Simulation summary

formula & symmetry & case & experiment & method & remark & result \\
\hline
monoclinic gallium(III) sulfide & Cc & - & band gap 2.8 eV & HSE06 & - & computed electronic band gap 3.0 eV \\
tetragonal Rh$_{3}$NiLa$_{2}$Ge$_{4}$ & P-4m2 & - & - & r2SCAN & - & mean atomic volume 18 Å³/atom \\
perovskite ZrLaO$_{2}$N & - & - & band gap 2.8 eV & GW (G0W0 from r2SCAN) & - & computed smallest direct gap 3.07 eV; quasiparticle weight at the valence band maximum 0.76; Z$_{CBM}$ 0.81; computed electronic band gap E$_{g}$ with SOC included 3.07 eV; computed spin-orbit-corrected direct band-gap energy 3.07 eV \\
rocksalt scandium nitride & - & interstitial Sc & - & HSE06 & further charges may be stable & ε(+2/+3) − E$_{v}$ 0.91 eV; E$_{c}$ − ε(+2/+3) 0.01 eV; ε(+1/+2) − E$_{v}$ 0.92 eV; E$_{c}$ − ε(+1/+2) 0.00 eV; ε(0/+1) − E$_{v}$ 0.92 eV; E$_{c}$ − ε(0/+1) 0.00 eV \\
hexagonal Sn$_{3}$ZnSc$_{5}$ & P6$_{3}$/mcm & - & - & r2SCAN & - & plasma frequency ω$_{p}$ 2.62 eV; √⟨v_F²⟩ 2.89 ×10⁵ m/s; product of electrical resistivity ρ and carrier mean free path λ 21.6 ×10⁻¹⁶ Ω m²; smallest principal plasma frequency 2.01 eV; largest intraband plasma frequency 3.53 eV; ρ$_{0λ}$ along the best axis 12.2 ×10⁻¹⁶ Ω m² \\
hexagonal SrK$_{6}$O$_{4}$ & P6$_{3}$mc & - & - & r2SCAN & - & m*$_{DOS}$ (electrons) 0.53 m_0; conduction band effective density of states N$_{c}$ at room temperature 9.8e+18 cm⁻³; energy offset of the second conduction band from the first 1.75 eV; effective mass of holes 22 m_0; hole DOS mass m$_{dh}$ 26 m_0; effective density of states in the valence band at room temperature 3.4e+21 cm⁻³ \\
SrSnS2 & P21/m & - & - & PBEsol & - & lowest zone-center optical phonon frequency (negative if imaginary) 41.46 1/cm \\
rhombohedral Sn$_{4}$As$_{7}$N & R3 & - & - & PET-OMat-S (machine-learned potential) & - & lowest zone-center optical phonon frequency (negative if imaginary) 25.86 1/cm \\
cubic V$_{2}$SiO$_{4}$ & Fd-3m & - & - & r2SCAN & - & compression modulus 207 GPa \\
monoclinic RuLa$_{4}$Se$_{2}$S & P2/m & 99Ru Mössbauer spectrum & - & r2SCAN+rVV10 & - & Ru isomer shift relative to Ru metal 0.55 mm/s; signed quadrupole coupling constant (QCC) of Ru 0.96 mm/s; EFG V$_{zz}$ (Ru) 12.4 ×10²¹ V/m²; η$_{Q}$(Ru) 0.16 \\
tetragonal SnBaN$_{2}$ & I-42d & - & - & r2SCAN shifted to the HSE06 gap & - & RI at 589 nm (polarization ⊥ c) 2.63; refractive index along the c axis at 589 nm 2.50 \\
rhombohedral magnesium indium selenide & R-3m & holes & - & HSE06 + spin-orbit coupling & - & thermoelectric power at 900 K and a carrier density of 1e+18 cm⁻³ 722 μV/K; thermoelectric power at 900 K and a carrier density of 1e+19 cm⁻³ 543 μV/K; thermoelectric power at 900 K and a carrier density of 1e+20 cm⁻³ 350 μV/K; thermoelectric power at 900 K and a carrier density of 1e+21 cm⁻³ 176 μV/K \\